Calculated properties

monoclinic KPb2Cl5 (potassium lead chloride) (P21/c, #14) was studied in rVV10, where its volume per atom equals 27.6 Å³ per atom. As measured, KPb2Cl5 (P21/c) has a volume of 27.44 Å³/atom (diffraction). rhombohedral AgAsSe2 (R3m, #160) was studied in PET-OMAD-S (machine-learned potential), where its volume per atom equals 20.9 Å³ per atom. When AgAsSe2 (R-3m) is measured, the volume is 22.54 Å³/atom (diffraction). Within r²SCAN+rVV10, orthorhombic (O2)Bi2F6 (Cmce, #64) is found to have a volume per atom of 15.1 Å³ per atom. Within r2SCAN meta-GGA, hexagonal InNb6N3 (P63/mmc, #194) is found to have a volume per atom of 14.4 Å³ per atom. Within r²SCAN+rVV10, orthorhombic BaLaCuTeSeS (Pnma, #62) is found to have a volume per atom of 26.9 Å³ per atom. Within r²SCAN+SOC, rhombohedral ScTaP2 (R-3m, #166) is found to have a volume per atom of 17.1 Å³ per atom. rhombohedral BiInF6 (R-3, #148) was studied in GAM (remark: doubtful: it relaxed to a cell whose proportions differ from the given one's by over 8%), where its volume per atom equals 18.9 Å³ per atom. tetragonal MgAuP (P4/nmm, #129) was studied in PET-OMAD-S (machine-learned potential), where its volume per atom equals 17.6 Å³ per atom. monoclinic Ag2AuTe2 (C2/m, #12) was studied in r²SCAN+rVV10, where its volume per atom equals 24.1 Å³ per atom. Within PET-OMAD-S (machine-learned potential), orthorhombic WMoPt2 (Cmmm, #65) is found to have a volume per atom of 15.0 Å³ per atom. Within r²SCAN+rVV10, tetragonal MoNi3Zn2 (P4/mmm, #123) is found to have a volume per atom of 11.9 Å³ per atom. orthorhombic HfCuGaAl (Pmmm, #47) was studied in r2SCAN meta-GGA, where its volume per atom equals 15.7 Å³ per atom. Within BLYP, hexagonal Ti2Al (P-62m, #189) is found to have a volume per atom of 17.4 Å³ per atom. A randomly mixed alloy of BaMo0.9W0.1O4 (I41/a, #88) was studied in r2SCAN meta-GGA, where its volume per atom equals 16.8 Å³ per atom. Li5Ni3Mn2O10 (P-1) was studied in r²SCAN+U, where its volume per atom equals 8.5 Å³ per atom. Within r²SCAN+rVV10, tetragonal Rb2SrYbAs2 (P-4m2, #115) is found to have a volume per atom of 36.3 Å³ per atom. Within r2SCAN meta-GGA, Ta6Co16Si7 G phase is found to have a volume per atom of 11.9 Å³ per atom. Mg2NiPd (Fm-3m) was studied in DFT-LDA, where its volume per atom equals 14.1 Å³ per atom. Within DFT (PBEsol), orthorhombic Pt3Ni2CuAl6 (Cmmm, #65) is found to have a volume per atom of 13.3 Å³ per atom. Within r2SCAN meta-GGA, Zn2GeO4 (I-42d) is found to have a volume per atom of 12.1 Å³ per atom. When Zn2GeO4 (R-3) is measured, the volume is 13.41 Å³/atom (diffraction). Within r2SCAN meta-GGA, a random alloy of Ta2B0.75Co0.25 (I4/mcm) is found to have a volume per atom of 14.1 Å³ per atom. orthorhombic Zr2GeO2 (Pmmn, #59) was studied in r2SCAN meta-GGA, where its volume per atom equals 14.5 Å³ per atom. rhombohedral C12H12CrO6 (R3, #146) (1 GPa) was studied in PET-OMAD-S+D3(BJ) (machine-learned potential), where its volume per atom equals 9.0 Å³ per atom. Measurements on C12H12CrO6 (R3) at ambient pressure find a volume of 10.30 Å³/atom (293 K, diffraction). Within r2SCAN meta-GGA, tetragonal MgFe3Al2Si2N8 (P-4, #81) is found to have a volume per atom of 10.6 Å³ per atom.